Al8FeMg3O36Si10 (#5) | r2SCAN+U | bulk modulus divided by modulus of rigidity 2.55 | speed of longitudinal sound waves 8.91 km s⁻¹ | shear-wave speed c_s 4.52 km s⁻¹ | average sound velocity 5.07 km s⁻¹ | Debye temperature θ_D 634 K | glass limit of κ_lat 1.8 W/mK
willemite-type zinc germanate | r²SCAN | bulk modulus divided by modulus of rigidity 4.09 | speed of longitudinal sound waves 5.83 km s⁻¹ | shear-wave speed c_s 2.50 km s⁻¹ | average sound velocity 2.83 km s⁻¹ | Debye temperature θ_D 356 K | glass limit of κ_lat 1.1 W/mK
Au3Lu (#59) | r²SCAN (remark: metallic, and in good metals electrons carry most of the heat) | bulk modulus divided by modulus of rigidity 3.53 | speed of longitudinal sound waves 3.21 km s⁻¹ | shear-wave speed c_s 1.46 km s⁻¹ | average sound velocity 1.64 km s⁻¹ | Debye temperature θ_D 183 K | glass limit of κ_lat 0.48 W/mK
Ni2TiZr (#11) | r²SCAN (remark: metallic, and in good metals electrons carry most of the heat) | bulk modulus divided by modulus of rigidity 4.27 | speed of longitudinal sound waves 5.35 km s⁻¹ | shear-wave speed c_s 2.26 km s⁻¹ | average sound velocity 2.56 km s⁻¹ | Debye temperature θ_D 308 K | glass limit of κ_lat 0.90 W/mK
CuNY3 (#63) | r²SCAN (remark: metallic, and in good metals electrons carry most of the heat) | bulk modulus divided by modulus of rigidity 2.17 | speed of longitudinal sound waves 4.93 km s⁻¹ | shear-wave speed c_s 2.63 km s⁻¹ | average sound velocity 2.94 km s⁻¹ | Debye temperature θ_D 318 K | glass limit of κ_lat 0.75 W/mK
CuPd2Y3 (#11) | r²SCAN (remark: metallic, and in good metals electrons carry most of the heat) | bulk modulus divided by modulus of rigidity 3.20 | speed of longitudinal sound waves 4.15 km s⁻¹ | shear-wave speed c_s 1.95 km s⁻¹ | average sound velocity 2.19 km s⁻¹ | Debye temperature θ_D 233 K | glass limit of κ_lat 0.57 W/mK
Ba2InO6Rh (#225) | r²SCAN | bulk modulus divided by modulus of rigidity 1.90 | speed of longitudinal sound waves 6.07 km s⁻¹ | shear-wave speed c_s 3.37 km s⁻¹ | average sound velocity 3.76 km s⁻¹ | Debye temperature θ_D 466 K | glass limit of κ_lat 1.2 W/mK
As2SSe2 (#12) | r2SCAN+rVV10 | bulk modulus divided by modulus of rigidity 1.28 | speed of longitudinal sound waves 3.29 km s⁻¹ | shear-wave speed c_s 2.04 km s⁻¹ | average sound velocity 2.25 km s⁻¹ | Debye temperature θ_D 233 K | glass limit of κ_lat 0.50 W/mK
MgSe8Ti4 (#12) | r²SCAN | bulk modulus divided by modulus of rigidity 1.54 | speed of longitudinal sound waves 4.17 km s⁻¹ | shear-wave speed c_s 2.46 km s⁻¹ | average sound velocity 2.72 km s⁻¹ | Debye temperature θ_D 288 K | glass limit of κ_lat 0.64 W/mK
magnesium metasilicate (#61) | r²SCAN | bulk modulus divided by modulus of rigidity 1.38 | speed of longitudinal sound waves 8.18 km s⁻¹ | shear-wave speed c_s 4.96 km s⁻¹ | average sound velocity 5.48 km s⁻¹ | Debye temperature θ_D 748 K | glass limit of κ_lat 2.1 W/mK [observed: longitudinal speed of sound = 8.08 km/s (enstatite), transverse speed of sound = 4.87 km/s (pyroxene (enstatite)), mean speed of sound = 5.376 km/s (measured elastic constants), Debye temperature = 731 K (enstatite, 298 K, from elastic constants, from room-temperature elastic moduli)]
LiRhF6 (R-3) | r²SCAN | bulk modulus divided by modulus of rigidity 1.19 | speed of longitudinal sound waves 3.47 km s⁻¹ | shear-wave speed c_s 2.18 km s⁻¹ | average sound velocity 2.40 km s⁻¹ | Debye temperature θ_D 313 K | glass limit of κ_lat 0.83 W/mK
Co4Zr5 (#12) | r²SCAN (remark: metallic, and in good metals electrons carry most of the heat) | bulk modulus divided by modulus of rigidity 5.66 | speed of longitudinal sound waves 4.61 km s⁻¹ | shear-wave speed c_s 1.74 km s⁻¹ | average sound velocity 1.98 km s⁻¹ | Debye temperature θ_D 229 K | glass limit of κ_lat 0.68 W/mK
BaF6Mg2 (#123) | r²SCAN | bulk modulus divided by modulus of rigidity 2.76 | speed of longitudinal sound waves 5.54 km s⁻¹ | shear-wave speed c_s 2.74 km s⁻¹ | average sound velocity 3.08 km s⁻¹ | Debye temperature θ_D 376 K | glass limit of κ_lat 1.0 W/mK
La2NiRu2 (#71) | r²SCAN (remark: metallic, and in good metals electrons carry most of the heat) | bulk modulus divided by modulus of rigidity 4.29 | speed of longitudinal sound waves 4.00 km s⁻¹ | shear-wave speed c_s 1.69 km s⁻¹ | average sound velocity 1.91 km s⁻¹ | Debye temperature θ_D 206 K | glass limit of κ_lat 0.54 W/mK
langasite-type La3O14SbSi2Zn3 | r²SCAN | bulk modulus divided by modulus of rigidity 2.91 | speed of longitudinal sound waves 5.64 km s⁻¹ | shear-wave speed c_s 2.74 km s⁻¹ | average sound velocity 3.08 km s⁻¹ | Debye temperature θ_D 387 K | glass limit of κ_lat 1.1 W/mK
MgSc3Zn8 (#156) | r²SCAN (remark: metallic, and in good metals electrons carry most of the heat) | bulk modulus divided by modulus of rigidity 1.53 | speed of longitudinal sound waves 5.34 km s⁻¹ | shear-wave speed c_s 3.15 km s⁻¹ | average sound velocity 3.49 km s⁻¹ | Debye temperature θ_D 409 K | glass limit of κ_lat 1.0 W/mK
Rb3PuO4(OH)2·H2O (#14) | r²SCAN | bulk modulus divided by modulus of rigidity 2.63 | speed of longitudinal sound waves 3.04 km s⁻¹ | shear-wave speed c_s 1.53 km s⁻¹ | average sound velocity 1.71 km s⁻¹ | Debye temperature θ_D 209 K | glass limit of κ_lat 0.57 W/mK
AgAlGeTe4 (#82) | r2SCAN+rVV10 | bulk modulus divided by modulus of rigidity 1.88 | speed of longitudinal sound waves 3.24 km s⁻¹ | shear-wave speed c_s 1.81 km s⁻¹ | average sound velocity 2.01 km s⁻¹ | Debye temperature θ_D 191 K | glass limit of κ_lat 0.39 W/mK
CCr2Si2Zr2 (#12) | r²SCAN (remark: metallic, and in good metals electrons carry most of the heat) | bulk modulus divided by modulus of rigidity 1.66 | speed of longitudinal sound waves 6.95 km s⁻¹ | shear-wave speed c_s 4.02 km s⁻¹ | average sound velocity 4.46 km s⁻¹ | Debye temperature θ_D 545 K | glass limit of κ_lat 1.4 W/mK
AgCr2Se4 (Fd-3m) | r²SCAN (remark: metallic, and in good metals electrons carry most of the heat) | bulk modulus divided by modulus of rigidity 4.58 | speed of longitudinal sound waves 4.01 km s⁻¹ | shear-wave speed c_s 1.65 km s⁻¹ | average sound velocity 1.87 km s⁻¹ | Debye temperature θ_D 199 K | glass limit of κ_lat 0.52 W/mK
rutile nickel fluoride (#136) | r2SCAN+U | bulk modulus divided by modulus of rigidity 2.82 | speed of longitudinal sound waves 6.17 km s⁻¹ | shear-wave speed c_s 3.03 km s⁻¹ | average sound velocity 3.40 km s⁻¹ | Debye temperature θ_D 453 K | glass limit of κ_lat 1.4 W/mK [observed: longitudinal speed of sound = 6.147 km/s (rutile, 300 K, isotropic Hill average from single-crystal elastic constants, ultrasonic pulse), transverse speed of sound = 3.088 km/s (rutile, 300 K, isotropic Hill average from single-crystal elastic constants, ultrasonic pulse), Debye temperature = 461.9 K (rutile, 300 K, from elastic constants, from Hill average sound velocities at room temperature, ultrasonic pulse)]
BaF4GeO (#57) | r²SCAN | bulk modulus divided by modulus of rigidity 2.52 | speed of longitudinal sound waves 4.48 km s⁻¹ | shear-wave speed c_s 2.28 km s⁻¹ | average sound velocity 2.56 km s⁻¹ | Debye temperature θ_D 320 K | glass limit of κ_lat 0.89 W/mK
AlHfNi4 (#216) | r²SCAN (remark: metallic, and in good metals electrons carry most of the heat) | bulk modulus divided by modulus of rigidity 2.44 | speed of longitudinal sound waves 5.60 km s⁻¹ | shear-wave speed c_s 2.88 km s⁻¹ | average sound velocity 3.23 km s⁻¹ | Debye temperature θ_D 413 K | glass limit of κ_lat 1.2 W/mK
Fe5Ge2 (C2/m) | r²SCAN (remark: metallic, and in good metals electrons carry most of the heat) | bulk modulus divided by modulus of rigidity 2.59 | speed of longitudinal sound waves 5.19 km s⁻¹ | shear-wave speed c_s 2.62 km s⁻¹ | average sound velocity 2.94 km s⁻¹ | Debye temperature θ_D 377 K | glass limit of κ_lat 1.1 W/mK
CoMg6O8Zn (#123) | r2SCAN+U | bulk modulus divided by modulus of rigidity 1.45 | speed of longitudinal sound waves 8.70 km s⁻¹ | shear-wave speed c_s 5.21 km s⁻¹ | average sound velocity 5.76 km s⁻¹ | Debye temperature θ_D 813 K | glass limit of κ_lat 2.4 W/mK
BaCaSn (#62) | r²SCAN | bulk modulus divided by modulus of rigidity 1.51 | speed of longitudinal sound waves 3.60 km s⁻¹ | shear-wave speed c_s 2.14 km s⁻¹ | average sound velocity 2.37 km s⁻¹ | Debye temperature θ_D 209 K | glass limit of κ_lat 0.39 W/mK
AlIn2MnS6 (#15) | r²SCAN | bulk modulus divided by modulus of rigidity 2.52 | speed of longitudinal sound waves 5.20 km s⁻¹ | shear-wave speed c_s 2.65 km s⁻¹ | average sound velocity 2.97 km s⁻¹ | Debye temperature θ_D 319 K | glass limit of κ_lat 0.76 W/mK
CoMn2S8Ti2 (#12) | r²SCAN (remark: metallic, and in good metals electrons carry most of the heat) | bulk modulus divided by modulus of rigidity 1.73 | speed of longitudinal sound waves 5.41 km s⁻¹ | shear-wave speed c_s 3.09 km s⁻¹ | average sound velocity 3.43 km s⁻¹ | Debye temperature θ_D 393 K | glass limit of κ_lat 0.95 W/mK
Bi2SbTe3 (#164) | r2SCAN+rVV10 (remark: metallic, and in good metals electrons carry most of the heat) | bulk modulus divided by modulus of rigidity 1.66 | speed of longitudinal sound waves 2.82 km s⁻¹ | shear-wave speed c_s 1.63 km s⁻¹ | average sound velocity 1.81 km s⁻¹ | Debye temperature θ_D 166 K | glass limit of κ_lat 0.32 W/mK
SrTa4O11 (P6322) | r²SCAN | bulk modulus divided by modulus of rigidity 5.13 | speed of longitudinal sound waves 5.51 km s⁻¹ | shear-wave speed c_s 2.17 km s⁻¹ | average sound velocity 2.46 km s⁻¹ | Debye temperature θ_D 310 K | glass limit of κ_lat 0.98 W/mK
AuGeZr4 (#124) | r²SCAN (remark: metallic, and in good metals electrons carry most of the heat) | bulk modulus divided by modulus of rigidity 2.48 | speed of longitudinal sound waves 4.71 km s⁻¹ | shear-wave speed c_s 2.41 km s⁻¹ | average sound velocity 2.70 km s⁻¹ | Debye temperature θ_D 293 K | glass limit of κ_lat 0.70 W/mK
BRu2Si2Sr2 (#12) | r²SCAN (remark: metallic, and in good metals electrons carry most of the heat) | bulk modulus divided by modulus of rigidity 1.51 | speed of longitudinal sound waves 4.89 km s⁻¹ | shear-wave speed c_s 2.90 km s⁻¹ | average sound velocity 3.21 km s⁻¹ | Debye temperature θ_D 350 K | glass limit of κ_lat 0.80 W/mK